Calculated properties

HSE06@PBE gives the N_O defect (4-fold site) in monoclinic O₂Zr (6.25% N substitution) a calculated width of the largest electronic gap close to EF of 3.103 eV, a calculated energy of the lowest unoccupied state relative to the highest occupied state of 1.861 eV, a net spin magnetic moment per cell of 1 Bohr magnetons and a largest local magnetic moment (spin contribution) of 0.226 Bohr magnetons. Experimentally, undoped O2Zr (P21/c) has a band gap of 5.5 eV.
PBE+SOC predicts that rock-salt SrSe [Fm-3m] has a calculated smallest valence-to-conduction band gap at the same k-point of 2.606 eV. Experimentally, it has a smallest direct gap of 4.47 eV (NaCl structure, 2 K, at X).
PBE predicts that a (0 1 0)-oriented surface of monoclinic HfO₄Sn [P2₁/c, no. 14] (d_slab = 7.2 Å) has a surface electron affinity χ of 5.20 eV.
PBEsol, quasi-harmonic to first order predicts that SeZn has an average linear thermal expansion coefficient at 300 K (PBEsol) of 7.4 ppm/°C, a linear thermal expansivity α averaged from 300 K to 1000 K using the PBEsol functional of 8.0 ppm/°C, a Grüneisen γ (PBEsol, 300 K) of 0.82 and a PBEsol temperature derivative of pressure at constant volume at 300 K of 1.43 MPa/K. Measurements on SeZn (F-43m) find a linear thermal expansion coefficient of 7.6 10⁻⁶/K (zincblende) and a Grüneisen parameter of 0.75 (high-temperature value, thermal expansion).
PBEsol predicts that orthorhombic Al₃Cu₂In [Fmm2, no. 42] (+1.5% shear deformation between [001] and [010]) has an average nearest-neighbor distance ⟨dNN⟩ of 2.565 Å, a minimum distance from In to its nearest neighbors of 2.681 Å and a longest In bond length in the first coordination shell of 3.387 Å.
r2SCAN predicts that Al2B4PN5 [C222] has a calculated width of the largest electronic gap close to EF of 2.372 eV and a calculated energy of the lowest unoccupied state relative to the highest occupied state of 2.372 eV.
r2SCAN+rVV10 gives tetragonal AlCsTe₂ [I4/mcm, no. 140] a Brillouin figure (n⁷p²/ρv)_max of 1151.9 10⁻⁹ m² s/kg, a pressure coefficient of the mean refractive index of 48.93 10⁻³ per GPa, a max. stress optical coefficient (SOC) of 49.4 per TPa and a highest AO figure of merit for longitudinal acoustic waves of 97 10⁻¹⁵ s³/kg.
r2SCAN gives hexagonal Cl₆FNa₃Zr [P6₃mc, no. 186] a volumetric mass density of 2.58 g cm⁻³ and a cohesive energy Ec of 3.85 eV/atom.
PBEsol predicts that rhombohedral AlInN₂ [R3̄m, no. 166] has a calculated E_gap of 1.93 eV. In experiments on Al0.5In0.5N (alloy, wurtzite, P63mc), the optical gap is 2.56 eV (film, sputtered on sapphire, degenerate n-type 10^20-10^21 cm-3, Burstein-Moss shifted).
r2SCAN predicts that rhabdophane-type LaO₄P has a volumetric mass density of 3.97 g cm⁻³, an energy relative to competing phases of 36 meV per atom and a cohesive energy Ec of 6.38 eV/atom. Experimentally, LaO4P (monazite, P21/c) has a density of 5.08 g/cm³ (calculated from cell).
PBE gives L10 PdZn [P4/mmm] a N(E) within ~0.2 eV of EF of 0.213 states/eV per atom and a mean Fermi velocity ⟨vF⟩ of 10.90 10⁵ m/s.
PBE0 gives the Ge_Sb defect in cubic AlGa₃Sb₄ [P4̄3m, no. 215] (25% Ge substitution) (remark: doubtful) a net spin magnetic moment per cell of 0.250 Bohr magnetons and a largest local magnetic moment (spin contribution) of 0.068 Bohr magnetons.